DFT results

LaRh2P2 [I4/mmm]; r2SCAN; stiffness matrix element C$_{11}$ 248 GPa; stiffness matrix element C$_{12}$ 107 GPa; stiffness matrix element C$_{13}$ 120 GPa; stiffness matrix element C$_{33}$ 268 GPa; stiffness matrix element C$_{44}$ 77.9 GPa; stiffness matrix element C$_{66}$ 71.2 GPa
intermetallic TaPt$_2$Cu [I4/mmm]; PBEsol; electronic DOS in a window of about ±0.2 eV centered on the Fermi energy 0.381 states/eV per atom; avg. Fermi velocity v$_F$ 3.275 10⁵ m/s; arithmetic mean of the Voigt and Reuss shear moduli 99.44 GPa; Young's modulus E in the Hill approximation 265.2 GPa; elastic constant C$_{11}$ 331.7 GPa; elastic constant C$_{12}$ 247.1 GPa
Li2In2SiSe6 [Cc], Si vacancy; r2SCAN+rVV10 with HSE06 band edges (remark: further charges may be stable); zero-phonon line for hole capture in charge state +1 1.26 eV; relaxation energy for hole capture in charge state +1 1.53 eV; average phonon energy for hole capture in charge state +1 9 meV; lower limit on the Huang–Rhys factor for hole capture by a center of charge +1 177.3; classical barrier for nonradiative hole capture in charge state +1 0.01 eV
Ti5CN4 [R-3m]; r2SCAN; stiffness matrix element C$_{11}$ 556 GPa; stiffness matrix element C$_{12}$ 149 GPa; stiffness matrix element C$_{13}$ 164 GPa; stiffness matrix element C$_{33}$ 539 GPa; stiffness matrix element C$_{44}$ 218 GPa; stiffness matrix element C$_{14}$ 18.8 GPa
barium cadmium bismuth hydride BaCdBiH [P3m1]; MACE-MPA-0 (machine-learned potential); lowest ω$_{opt}$(Γ) (< 0 if imaginary) 70.15 cm^-1
intermetallic ZrTiPt [Imma]; r2SCAN; stiffness matrix element C$_{11}$ 233 GPa; stiffness matrix element C$_{12}$ 88.9 GPa; stiffness matrix element C$_{13}$ 154 GPa; stiffness matrix element C$_{22}$ 362 GPa; stiffness matrix element C$_{23}$ 90.2 GPa; stiffness matrix element C$_{33}$ 280 GPa
indium copper oxide In$_2$CuO$_4$ [P4/ncc], on the lattice of Bi2CuO4; PBEsol; lowest ω$_{opt}$(Γ) (< 0 if imaginary) 21.83 cm^-1
intermetallic Ta$_3$Al [Cmcm]; r2SCAN (remark: metallic, and in good metals electrons carry most of the heat); electronic thermal conductivity from the Wiedemann–Franz law at 300 K 17 W m-1 K-1; B/G ratio 2.30; compressional wave velocity 4.67 km s⁻¹; transverse sound velocity 2.45 km s⁻¹; mean sound velocity v$_m$ 2.74 km s⁻¹; Debye temperature (Θ$_D$) 315 K; amorphous limit of the lattice thermal conductivity 0.80 W m-1 K-1
intermetallic Pd$_2$PtAg [R$\bar{3}$m]; r2SCAN; magnetic moment per atom 0.18 μ_B/atom
C10H9AgF3N3O3S [P-1]; r2SCAN+rVV10; stiffness matrix element C$_{11}$ 24.5 GPa; stiffness matrix element C$_{12}$ 13.8 GPa; stiffness matrix element C$_{13}$ 13.4 GPa; stiffness matrix element C$_{22}$ 40.5 GPa; stiffness matrix element C$_{23}$ 12.3 GPa; stiffness matrix element C$_{33}$ 18.3 GPa
crystalline HfNbN2 on amorphous Al2O3 with 4.5 O/nm² between them; r2SCAN with HSE06 band edges (remark: a learned potential made the glass; doubtful); Schottky barrier Φ$_p$ 3.526 eV
intermetallic CaLaY$_2$Bi$_4$ [P2/m]; r2SCAN+rVV10; ε$_2$ at 3 eV excluding the intraband (Drude) term 8.3; ε$_2$ at 5 eV excluding the intraband (Drude) term 8.9
manganese cobalt silicide Mn$_2$Co$_3$Si [P$\bar{3}$m1]; r2SCAN; maximum local magnetic moment 3.05 Bohr magnetons; magnetic polarization J 1.58 T; absolute DOS spin polarization at E$_F$ 100 %; ferromagnetic stabilization energy relative to the lowest competing magnetic order 75 meV per magnetic atom
barium hafnium oxide BaHf$_2$O$_5$ [C2/m]; r2SCAN; bulk modulus under hydrostatic loading 126 GPa
chalcopyrite MgSnP$_2$; r2SCAN; formation enthalpy -0.41 eV atom⁻¹
lanthanum iridium silicide La$_3$Ir$_2$Si$_2$ [Cmcm]; r2SCAN; stiffness matrix element C$_{44}$ 39.5 GPa; stiffness matrix element C$_{55}$ 48.1 GPa; stiffness matrix element C$_{66}$ 31.7 GPa
MnAs$_2$O$_6$ [P$\bar{3}$1m], at 600 K; r2SCAN+U; a-axis lattice thermal conductivity of a single 100 nm grain 7.0 W m-1 K-1; single-grain lattice thermal conductivity κ$_l$ (b axis, 100 nm grain) 7.0 W m-1 K-1; c-axis lattice thermal conductivity of a single 100 nm grain 2.7 W m-1 K-1
Ba(BF$_4$)$_2$ [R$\bar{3}$m]; r2SCAN; highest polar longitudinal optical phonon frequency 1233 cm^-1
interface between Tb and AlSb (110); r2SCAN with HSE06 band edges (remark: this method failed a lab check: a barrier's change between two contacts on one III–V crystal; this method failed a lab check: a barrier's change between two nitrides or other such compounds on Si or Ge; 4f levels left out); Schottky barrier Φ$_n$ 0.693 eV; Schottky barrier Φ$_p$ 0.878 eV
lutetium bismuth oxide LuBiO$_4$ [C2/c]; r2SCAN; one-dimensional rms displacement of Lu atoms at 298 K 0.067 angstrom; one-dimensional rms displacement of Bi atoms at 298 K 0.065 angstrom; one-dimensional rms displacement of O atoms at 298 K 0.084 angstrom
potassium copper cobalt bromide KCuCoBr$_5$ [C2/c]; r2SCAN+U+rVV10; occupation n_3p per K atom 6.0; potassium 3p band centre (filled states only, valence band top at zero) -12.23 eV; occupation n_3d per Cu atom 9.5; copper 3d band centre (filled states only, valence band top at zero) -2.09 eV; occupation n_3d per Co atom 7.3; cobalt 3d band centre (filled states only, valence band top at zero) -3.35 eV
Ho$_3$NSe$_3$ [C2/c]; r2SCAN; compression modulus 69 GPa
Co2AlGe2 [P-3m1]; r2SCAN; plasma energy ħω_p 4.07 eV; rms Fermi velocity ⟨v_F²⟩^(1/2) 5.03 ×10⁵ m/s; ρ·λ 15.4 ×10⁻¹⁶ Ω m²; lowest plasma frequency ω$_p$ 3.37 eV; ħω_p (max) 4.37 eV; resistivity–mean free path product along the best axis 13.3 ×10⁻¹⁶ Ω m²
α-ZnP$_2$O$_6$, oxygen vacancy defect (v$_{\mathrm{O}}$), site 8f at 0.15 0.49 0.46; r2SCAN with HSE06 band edges (remark: further charges may be stable); PL band width W(300 K) for hole capture by the -1 state 0.87 eV
ZrScAg2Ga2 [C2/m]; r2SCAN; calculated VBM–CBM gap 0.00 eV
(S$_8$)$_3$(AsI$_3$) [R3m]; r2SCAN+rVV10; pressure coefficient of the band gap dE_g/dP -3.3 meV/GPa; calculated dE_g/d ln V 0.04 eV; calculated dE_g^dir/d ln V 0.47 eV; bulk modulus under hydrostatic loading 11.0 GPa
scandium iridium platinum silicide Sc$_2$Ir$_3$PtSi$_4$ [P$\bar{4}$m2]; r2SCAN; shear modulus μ 62.9 GPa; Young's modulus of elasticity 171 GPa; Poisson ratio 0.36; mass density 10.2 g/cc; bulk modulus under hydrostatic loading 195 GPa; Ranganathan–Ostoja-Starzewski anisotropy index 0.13
Zr$_2$Se$_2$S [Immm]; r2SCAN; unscreened plasma energy of the conduction electrons 4.55 eV; minimum unscreened plasma energy over polarizations 3.42 eV; lowest volume plasmon energy E$_p$ 1.92 eV; energy width of the transparent range above the plasmon 0.00 eV; solar absorptance at zero transmittance 53 %; visible light transmittance of a 10 nm film 53 %
tetragonal SrSnO$_3$ [I4/mcm], at 6 GPa; HSE06; (V − V$_0$)/V$_0$ -3.384 %
Tl$_3$USb$_2$Se$_6$ [C2/m]; r2SCAN+rVV10; U-projected spin moment magnitude from a calculation with spin-orbit coupling 2.41 Bohr magnetons
hafnium sulfide HfS$_3$ [P2$_1$/m]; DD-PBE0; calculated width of the largest electronic gap close to E$_F$ 2.007 eV; calculated E$_{LUMO}$ − E$_{HOMO}$ 2.007 eV [measured: band gap 2.45 eV (monoclinic P2_1/m, single crystal, UV-VIS absorption)]
intermetallic Sr$_3$AgIn [Cmcm]; r2SCAN; strontium 4d density of states at the Fermi energy per eV per strontium atom 0.66; silver 4d density of states at the Fermi energy per eV per silver atom 0.058; indium 5s density of states at the Fermi energy per eV per indium atom 0.016; indium 5p density of states at the Fermi energy per eV per indium atom 1.10